Laboratory data

Ca3Cu2(ClO2)2 (I4/mmm, 22 atoms per cell, powder X-ray diffraction) was studied experimentally, and its volume of the conventional unit cell equals 318.3 Å³.
As measured, C11H8BrN3O (P-1, 48 atoms per cell, 173 K, diffraction) is found to have a volume of the conventional unit cell of 518.5 Å³.
As measured, C5H8Li2NO5 (P-1, 42 atoms per cell, 295 K, diffraction) is found to have a volume of the conventional unit cell of 379.7 Å³.
As measured, Tl2Ba2Ca2Cu3O10 (I4/mmm, 38 atoms per cell, some Tl/Ca site mixing) is found to have a volume of the conventional unit cell of 531.9 Å³.